Calculated properties

At the HSE level, MnP₄O₁₂ (space group P2₁) shows a largest sphere-integrated Mn moment magnitude of 2.57 μ_B.
At the r²SCAN level, NiFe₂W (space group P4/mmm) (at 7.5 GPa) shows a lowest ω_opt(Γ) (< 0 if imaginary) of 167.1 cm^-1.
According to HSE, CaSnSeO6 (space group P312) has a calculated minimum direct band gap of 4.521 eV and a harmonic mean of the directional hole effective masses of 4.343 mₑ.
Experimentally, unstrained Si2N2O (Cmc21) has a refractive index of 1.74 (at 589 nm, least principal value). According to HSE06+BSE, Si₂N₂O (space group Cmc2₁) (-1.5% biaxial strain in the (010) plane) has a refractive index at 589 nm including excitonic effects of 1.898.